Ge4Se3Te [Cmmm] | SevenNet-l3i5 (machine-learned potential) | cell volume per atom: 24 Å³ per atom
Mo3RbS3 [P6_3/m] | DFT-r2SCAN | cell volume per atom: 23 Å³ per atom
ordered MgS0.8Te0.2 [I-4] | AM05 | cell volume per atom: 25 Å³ per atom
RhLiRb2F6 [Fm-3m] | DFT-r2SCAN | cell volume per atom: 14 Å³ per atom
AlZr4As [P4/mcc] | DFT-r2SCAN | cell volume per atom: 20 Å³ per atom
hcp Mg, -1.2% strain applied along the [11-20] axis | DFT-r2SCAN | cell volume per atom: 22 Å³ per atom [experiment: unstrained Mg (P63/mmc): volume 23.79 Å³/atom (diffraction)]
Ru7Fe [Fm-3m] | DFT-PBEsol | cell volume per atom: 13 Å³ per atom
Ni4VHf3 [P4/mmm] | DFT-r2SCAN (remark: doubtful) | cell volume per atom: 15 Å³ per atom